SrNb2O6 (P21/c): calculated and measured properties

Heat capacity at 300 K. Calculations give 172.8 J/(K mol SrNb2O6) with r2SCAN, quasi-harmonic to first order, at constant pressure, with the electrons' part, if any. In the lab it is 170.2 J/(mol K) (heat capacity, 298.15 K).

Density. Calculations give 5.16 g/cm³ with hybrid DFT (HSE06), 5.14 g/cm³ with DFT (r2SCAN) and 5.17 g/cm³ with r2SCANh. Experiment gives 5.11 g/cm³ (monoclinic, 298 K) and 5.174 g/cm³ (from XRD lattice parameters).

Static dielectric constant. Calculations give 32 with DFT (r2SCAN) and 30.1 with r2SCANh. In the lab it is 20.1 (ceramic, at microwave frequency) and 28 (polycrystal, 92% dense, 295 K, dielectric spectroscopy).

Band gap. Calculations give 5.28 eV with DD-r2SCANH with spin-orbit coupling, 3.53 eV with DFT (r2SCAN), 4.87 eV with GW (G0W0@r2SCAN), 5.00 eV with G0W0 with spin-orbit coupling, 4.39 eV with r2SCANh and 4.53 eV with hybrid DFT (HSE06). In the lab it is 4.18 eV (powder, UV-vis diffuse reflectance absorption edge).

Volume. Calculations give 13.26 Å³/atom with DFT (r2SCAN), 13.18 Å³/atom with r2SCANh and 13.22 Å³/atom with hybrid DFT (HSE06). In the lab it is 13.18 Å³/atom (diffraction).